Simulation summary

Task: estimate the DFT-LDA result for NbCoSi (space group No. 216).
Answer: energy of formation -0.75 eV/atom

Q: What does HSE06 hybrid DFT give for Ta$_{3}$B$_{2}$ (space group No. 127) (remark: doubtful: it includes the strain energy of another functional's geometry)?
A: The energy of formation is -0.80 eV/atom.

Q: What does r2SCAN+U+rVV10 give for FrNiBr$_{3}$ (space group No. 194)?
A: The energy of formation is -1.25 eV/atom.

Q: What does r2SCAN meta-GGA give for YZrGe (space group No. 139)?
A: The energy of formation is -0.79 eV/atom.

Q: What does r2SCAN+D3(BJ) give for calcium digermanide (CaGe$_{2}$) (space group No. 136) (remark: doubtful: it includes the strain energy of another functional's geometry)?
A: The energy of formation is 0.07 eV/atom.

Q: What does vdW-DF-cx give for arsenic triiodide (AsI$_{3}$) (space group No. 148) (remark: it relaxed far from the starting structure)?
A: The energy of formation is -0.19 eV/atom.
Measurements on it find a formation enthalpy of -13.5 kcal/mol.

Task: estimate the r2SCAN meta-GGA result for NbZn$_{2}$In (space group No. 123).
Answer: energy of formation -0.15 eV/atom

Q: What does r2SCAN meta-GGA give for Y3Au4Si2 (space group C2/m)?
A: The energy of formation is -0.89 eV/atom.

Task: estimate the r2SCAN meta-GGA result for Ni12CuAl3 (space group P4/mmm).
Answer: energy of formation -0.30 eV/atom

Task: estimate the r2SCAN meta-GGA result for K$_{4}$IrH$_{6}$ (space group No. 229).
Answer: energy of formation -0.36 eV/atom

Task: estimate the r2SCAN meta-GGA result for palladium diphosphide (PdP$_{2}$) (space group No. 15).
Answer: energy of formation -0.50 eV/atom

Task: estimate the r2SCAN meta-GGA result for cubic sodium tantalate (space group No. 221).
Answer: energy of formation -2.88 eV/atom
As measured, NaTaO3 (orthorhombic perovskite, Pnma) has a formation enthalpy of -1378 kJ/mol (powder, 298 K, oxide melt solution calorimetry with thermochemical cycle).

Q: What does DFT (PBEsol) give for LiYPtSi (space group F-43m)?
A: The energy of formation is -0.85 eV/atom.

Q: What does PET-OMAD-S (machine-learned potential) give for Ga$_{4}$BPAs$_{4}$ (space group No. 44)?
A: The energy of formation is -0.17 eV/atom.

Q: What does r2SCAN+rVV10 give for a sheet of InRhBr6 (space group C2) (1 layer) (remark: doubtful: it includes the strain energy of another functional's geometry)?
A: The energy of formation is -0.95 eV/atom.

Q: What does r2SCAN+D3(BJ)-ATM give for Ba4Zn2SbAsBi2 (space group Cm)?
A: The energy of formation is -0.99 eV/atom.

Task: estimate the r2SCAN meta-GGA result for RuAu$_{4}$Cu$_{3}$ (space group No. 47).
Answer: energy of formation 0.12 eV/atom

Task: estimate the r2SCAN meta-GGA result for Be$_{3}$Pb$_{4}$S$_{3}$Se$_{4}$ (space group No. 160) (remark: doubtful: it includes the strain energy of another functional's geometry).
Answer: energy of formation -0.56 eV/atom

Task: estimate the r2SCAN+D4 result for anorpiment (arsenic trisulfide).
Answer: energy of formation -0.17 eV/atom
In experiments on As2S3 (orpiment, P21/c), the formation enthalpy is -88.7 kJ/mol (single crystal, 298 K).

Task: estimate the r2SCAN meta-GGA result for NaNi$_{3}$O$_{4}$ (space group No. 2).
Answer: energy of formation -1.25 eV/atom

Q: What does r2SCAN+rVV10 give for Na$_{2}$LiPbBr$_{5}$ (space group No. 36)?
A: The energy of formation is -1.48 eV/atom.

Task: estimate the r2SCAN meta-GGA result for Ca2Pt3AgZn4 (space group P-4m2).
Answer: energy of formation -0.65 eV/atom

Q: What does r2SCAN meta-GGA give for Fe64NiSi63 (space group Pm-3m)?
A: The energy of formation is -0.27 eV/atom.

Q: What does r2SCANh give for Na$_{2}$MnGe$_{2}$Se$_{6}$ (space group No. 140)?
A: The energy of formation is -0.80 eV/atom.

Task: estimate the r2SCAN meta-GGA result for Mg2HfTiN4 (space group P2/m).
Answer: energy of formation -1.67 eV/atom

Task: estimate the r2SCAN meta-GGA result for Mn$_{2}$Ga$_{2}$Si (space group No. 164).
Answer: energy of formation -0.14 eV/atom

Task: estimate the DFT (PBEsol) result for Cu$_{2}$SnS$_{2}$Se (space group No. 44).
Answer: energy of formation -0.34 eV/atom

Task: estimate the r2SCAN meta-GGA result for MnPd$_{3}$Au$_{6}$ (space group No. 2).
Answer: energy of formation -0.18 eV/atom

Q: What does DFT (PBEsol) give for SmCoSn (space group No. 129)?
A: The energy of formation is -0.38 eV/atom.

Q: What does r2SCAN meta-GGA give for Fe$_{3}$In$_{2}$Si$_{4}$ (space group No. 63)?
A: The energy of formation is 0.07 eV/atom.

Q: What does DFT (PBEsol) give for Cs$_{2}$RbHg$_{12}$As$_{9}$ (space group No. 65)?
A: The energy of formation is -0.02 eV/atom.

Q: What does r2SCAN+rVV10 give for In$_{24}$RhAs$_{7}$Se$_{24}$ (space group No. 1) (spin polarization neglected)?
A: The energy of formation is -0.55 eV/atom.